First-principles data

Within r²SCAN + SOC, Ti6FeAs2 (P-62m) is found to have an anisotropy constant K of 0.037 MJ/m³ and a magnetic anisotropy energy (MAE) of 0.016 meV per magnetic atom.
CoPt3 (No. 123) was studied in r²SCAN + SOC, where its anisotropy constant K equals 3.19 MJ/m³, its anisotropy field equals 13 T, its magnetic hardness parameter √(K/(μ₀M_s²)) equals 3.23, its theoretical (BH)_max equals 76 kJ/m³ and its spin-only saturation magnetization μ₀M_s equals 0.62 T. As measured, CoPt3 (Pm-3m) has a saturation magnetisation of 0.377 T. As measured, CoPt3 (phase not stated) has a magnetic anisotropy constant of 0.38 MJ/m³ (uniaxial perpendicular Ku, polycrystalline MBE film grown on silica at 300 C).
Within r²SCAN + SOC, MnSiTe3 (No. 148) is found to have an anisotropy constant K of -5.11 MJ/m³, a magnetic anisotropy energy (MAE) of -4.5 meV per magnetic atom and a spin-only saturation magnetization μ₀M_s of 0.33 T.
Within r²SCAN + SOC, In5MnZr (No. 123) is found to have an anisotropy constant K of -1.13 MJ/m³ and a magnetic anisotropy energy (MAE) of -1.1 meV per magnetic atom.
Zr2Mo3Mn (R-3m) was studied in r²SCAN + SOC, where its anisotropy constant K equals 1.42 MJ/m³ and its magnetic anisotropy energy (MAE) equals 0.95 meV per magnetic atom.
Within r²SCAN + SOC, Mn(C4H4N2)2(SeCN)2 (No. 12) is found to have an anisotropy constant K of 0.041 MJ/m³ and a magnetic anisotropy energy (MAE) of 0.085 meV per magnetic atom.
Within r²SCAN + SOC, GeI6TlV (No. 149) is found to have an anisotropy constant K of 1.22 MJ/m³ and a magnetic anisotropy energy (MAE) of 2.6 meV per magnetic atom.
Within r²SCAN + SOC, TlCrGeSe3 (P21/m) is found to have an anisotropy constant K of 0.027 MJ/m³, a magnetic anisotropy energy (MAE) of 0.025 meV per magnetic atom and a spin-only saturation magnetization μ₀M_s of 0.24 T.
Within r²SCAN + SOC, NbO4V (No. 12) is found to have an anisotropy constant K of 0.068 MJ/m³ and a magnetic anisotropy energy (MAE) of 0.033 meV per magnetic atom.
Fe2P (P-62m) was studied in r²SCAN + SOC, where its anisotropy constant K equals 1.45 MJ/m³, its magnetic anisotropy energy (MAE) equals 0.15 meV per magnetic atom, its anisotropy field equals 3.3 T, its magnetic hardness parameter √(K/(μ₀M_s²)) equals 1.21, its theoretical (BH)_max equals 247 kJ/m³ and its spin-only saturation magnetization μ₀M_s equals 1.12 T. Experiment gives Fe2P (P-62m) a magnetic anisotropy constant of 2.32 MJ/m³ (at 4.2 K, by magnetisation measurements, on a single crystal) and a saturation moment per atom of 0.98 μB (hexagonal).
Ca2MnRh2 (No. 71) was studied in r²SCAN + SOC, where its anisotropy constant K equals 1.11 MJ/m³ and its magnetic anisotropy energy (MAE) equals 0.71 meV per magnetic atom.
CsF6FeSr (No. 74) was studied in r²SCAN + SOC, where its anisotropy constant K equals 0.0064 MJ/m³ and its magnetic anisotropy energy (MAE) equals 0.0064 meV per magnetic atom.
Within r²SCAN + SOC, MnZrS3 (P21/m) is found to have an anisotropy constant K of 0.10 MJ/m³ and a magnetic anisotropy energy (MAE) of 0.061 meV per magnetic atom.
Within r²SCAN + SOC, Mg2Co3O8 (P63mc) is found to have an anisotropy constant K of 0.026 MJ/m³, a magnetic anisotropy energy (MAE) of 0.0069 meV per magnetic atom and a spin-only saturation magnetization μ₀M_s of 0.27 T.
Heusler Fe2GeMn was studied in r²SCAN + SOC, where its anisotropy constant K equals -1.77 MJ/m³ and its magnetic anisotropy energy (MAE) equals -0.18 meV per magnetic atom.
B2Ca2MnO6 (No. 2) was studied in r²SCAN + SOC, where its anisotropy constant K equals 0.0083 MJ/m³ and its magnetic anisotropy energy (MAE) equals 0.0062 meV per magnetic atom.
Within r²SCAN + SOC, WCo5Al4 (P4/mmm) is found to have an anisotropy constant K of 0.54 MJ/m³ and a magnetic anisotropy energy (MAE) of 0.080 meV per magnetic atom.
CoGaIrTi (No. 216) was studied in r²SCAN + SOC, where its anisotropy constant K equals 0.15 MJ/m³ and its magnetic anisotropy energy (MAE) equals 0.052 meV per magnetic atom.
Within r²SCAN + SOC, B3FeMo3 (No. 63) is found to have an anisotropy constant K of 0.87 MJ/m³, a magnetic anisotropy energy (MAE) of 0.39 meV per magnetic atom, an anisotropy field of 8.1 T, a magnetic hardness parameter √(K/(μ₀M_s²)) of 3.90, a theoretical (BH)_max of 14 kJ/m³ and a spin-only saturation magnetization μ₀M_s of 0.27 T.